Calculated properties

- NiAs-type PdTe: DFT-PBE formation energy -0.35 eV per atom [observed: formation enthalpy -39 kJ/mol, or -0.2 eV/atom (298 K)]
- copper cadmium iodide (CuCdI3) in P3m1, No. 156: optB86b-vdW formation energy -0.39 eV per atom
- CsAgH2 in I4/mcm: DFT-r2SCAN formation energy -0.12 eV per atom
- sodium ruthenium arsenide (NaRuAs) in P4/nmm, No. 129: DFT-PBE formation energy -0.40 eV per atom
- HfSeS in R-3m: DFT-r2SCAN formation energy -1.68 eV per atom
- RuGaAl in I4mm: r2SCAN+rVV10 formation energy -0.58 eV per atom
- Zr4N5 in C2/m: DFT-r2SCAN formation energy -1.84 eV per atom
- α-PdCl2: HSE06+D3 formation energy -0.65 eV per atom [observed: formation enthalpy -163 kJ/mol (orthorhombic)]
- vanadium tungsten nitride (VW3N4) in P-6m2, No. 187: DFT-r2SCAN formation energy -0.49 eV per atom
- Ir-Cu-Zn-Al compound Ir3CuZn2Al2 in P4/mmm, No. 123: DFT-r2SCAN formation energy -0.63 eV per atom
- ThCr2Si2-type LaPd2As2: DFT-PBE formation energy -0.89 eV per atom
- MnPdGa in P63/mmc: DFT-r2SCAN formation energy -0.51 eV per atom
- orthorhombic MoTe2: r2SCAN+D4 formation energy -0.30 eV per atom [observed: MoTe2 (P21/m): formation enthalpy -0.2902 eV/atom (powder, 298.15 K, quoted from O'Hare and Hope)]
- indium gold antimonide (InAu2Sb) in P-6m2, No. 187: optB88-vdW formation energy -0.11 eV per atom
- Ge1 Se4 Tl2 Zn1 in I-42m, No. 121: r2SCAN+rVV10 formation energy -0.54 eV per atom
- titanium hafnium carbide (Ti2HfC3) in I4/mmm, No. 139: DFT (LDA) formation energy -0.91 eV per atom
- indium niobium sulfide (InNbS2) in P-6m2, No. 187: r2SCAN+rVV10 formation energy -1.06 eV per atom
- sodium strontium bismuth fluoride (NaSrBiF6) in P3, No. 143: DFT (LDA) formation energy -3.26 eV per atom
- Fe-Ga compound FeGa2 in I4/mmm, No. 139: DFT-r2SCAN formation energy -0.05 eV per atom
- zirconium nickel antimonide (ZrNiSb) in Pnma, No. 62: DFT-PBE formation energy -0.64 eV per atom
- CsI in P63/mmc: DFT-PBE formation energy -1.46 eV per atom [observed: CsI (Pm-3m): formation enthalpy -337 kJ/mol (298 K)]
- sodium mercury fluoride (NaHgF2) in R-3m, No. 166: DFT (LDA) (remark: doubtful: it includes the strain energy of another functional's geometry) formation energy -1.89 eV per atom
- F5 N1 Rb2 V1 in I4/mmm, No. 139: r2SCAN+U formation energy -2.67 eV per atom
- ordered Cs0.5K0.5Cl in P4/mmm, No. 123: r2SCAN+rVV10 formation energy -2.28 eV per atom
- Bi2 Sb2 Se1 Te5 in Cm, No. 8: DFT-PBEsol formation energy -0.19 eV per atom
- francium cesium chloride (FrCs3Cl4) in Pm-3m, No. 221: r2SCAN+rVV10 formation energy -2.28 eV per atom
- I2 N2 Nb1 Y1 in C2/m, No. 12: r2SCAN+D4 formation energy -1.43 eV per atom
- potassium cadmium arsenide (KCdAs) in P6_3/mmc, No. 194: HSEsol formation energy -0.46 eV per atom
- magnesium manganese oxide (Mg26MnO27) in Fm-3m, No. 225: DFT-r2SCAN formation energy -2.96 eV per atom
- magnesium gallium nitride (MgGa2N2) in P6_3/mmc, No. 194: DFT-HSE06 formation energy -0.56 eV per atom
- Na-Pb-Bi compound Na2PbBi in Fm-3m, No. 225: r2SCAN+rVV10 formation energy -0.28 eV per atom
- SnBrF in P21/m: optB86b-vdW formation energy -1.57 eV per atom